First-principles data

| crystal | space group | functional | result | measured |
|---|---|---|---|---|
| B2LuO6Sc | R-3 | GGA-PBE | V/N 10.9 Å³ per atom | - |
| B2O6TaTl | Pmn2_1 | GGA-PBE | ρ 5.72 g cm⁻³; E_compound − E_competing phases -27 meV per atom; E_coh per atom 6.52 eV/atom | - |
| Ba2I5Li(101) slab | I4/mcm | r2SCAN+rVV10 | surface energy σ 0.28 J m⁻² | - |
| InOF | P42/m | r²SCAN | V/N 13.4 Å³ per atom | InOF (Fddd): volume 12.48 Å³/atom (diffraction) |